Simulation summary

| Formula | Symmetry | Method | Bulk modulus [GPa] | measured |
|---|---|---|---|---|
| SrMgPd | Pnma | r²SCAN | 45 | - |
| Ag4Au4Cd | I4/mmm | r²SCAN | 121 | - |
| triclinic C12H12BiI3N2 | P-1, no. 2 | r²SCAN+rVV10 | 12 | - |
| monoclinic Fe2W2O9 | P21/m, no. 11 | r²SCAN | 107 | - |
| Mn5Ni8Sn3 | R-3m | r²SCAN | 150 | - |
| hexagonal Ru3Rh | P-6m2, no. 187 | GGA-PBEsol | 334 | - |
| orthorhombic Ca2YO3 | Immm, no. 71 | r²SCAN | 132 | - |
| hexagonal Pd6SnSb2 | P-62m, no. 189 | r²SCAN | 141 | - |
| cubic Mn2NbAl | Fm-3m, no. 225 | r²SCAN | 103 | - |
| rhombohedral AgLi4NBr2 | R-3m, no. 166 | HSE | 40 | - |
| Li2VSiO5 | P4/nmm | r²SCAN+U | 114 | bulk modulus 99 GPa (single crystal, 295 K, high-pressure single-crystal XRD to 8.5 GPa) |
| monoclinic Cu2CdSnSeTe3 | Cm, no. 8 | MACE-MPA-0 (machine-learned potential) | 43 | - |